## MgK2F4 [I4/mmm]
GGA-PBEsol results
lowest optical phonon frequency at Γ (imaginary shown as negative): 111.7 cm^-1
direction-averaged lattice contribution to the thermal conductivity at 300 K: 3.207 W/(m·K)
κL perpendicular to c at 300 K: 3.811 W/(m·K)
lattice contribution to the c-axis thermal conductivity at 300 K: 2.001 W/(m·K)
direction-averaged lattice contribution to the thermal conductivity at 300 K with every element isotopically pure: 3.228 W/(m·K)

## TaFeCo2O6 [R3]
r2SCAN+U results
mass per unit volume: 7.01 g cm⁻³
energy relative to competing phases: 21 meV/atom

## FePSe [P21/c]
r2SCAN meta-GGA results
volume: 14.4 A^3/atom

## MoNb [P4/nmm], (4+4) SL
GGA-PBEsol results
mass per unit volume: 9.608 g cm⁻³
avg. NN distance rNN: 2.752 angstrom
unit-cell edge length a: 3.182 angstrom
length of lattice vector c: 12.90 angstrom
average distance from Mo to its 8 nearest neighbors: 2.738 angstrom
average distance from Nb to its 8 nearest neighbors: 2.799 angstrom

## ZnYCsSe3 [Cmcm]
r2SCAN+rVV10 results
mass per unit volume: 4.90 g cm⁻³
energy relative to competing phases: -27 meV/atom
cohesive energy (E_coh): 4.15 eV atom⁻¹
observed: density 4.864 g/cm³ (orthorhombic, 153 K, calculated from lattice parameters, X-ray)

## rutile-type iridium dioxide, ε_biax = -1.2% in the (001) plane
GGA-PBE results
volume: 10.6 A^3/atom
observed: unstrained IrO2 (P42/mnm): volume 10.68 Å³/atom (diffraction)

## BaTa2O11As2 [R32]
r2SCAN meta-GGA results
mass per unit volume: 5.86 g cm⁻³
energy relative to competing phases: -15 meV/atom
cohesive energy (E_coh): 5.89 eV atom⁻¹

## CuGeTeO6 [Pc]
r2SCAN meta-GGA results
volume: 10.3 A^3/atom

## KNa2Li(SO4)2 [P-3]
r2SCAN meta-GGA results
volume: 12.0 A^3/atom

## CdCr8Ge3S16 [P-4m2]
r2SCAN meta-GGA results
magnetic moment per atom: 0.86 Bohr magnetons per atom

## Y2Pt2In [P4/mbm]
r2SCAN meta-GGA results
magnetic moment per atom: 0.00 Bohr magnetons per atom

## NaMn4HO4 [I-4]
r2SCAN meta-GGA results
mass per unit volume: 4.08 g cm⁻³
energy relative to competing phases: 56 meV/atom
cohesive energy (E_coh): 4.31 eV atom⁻¹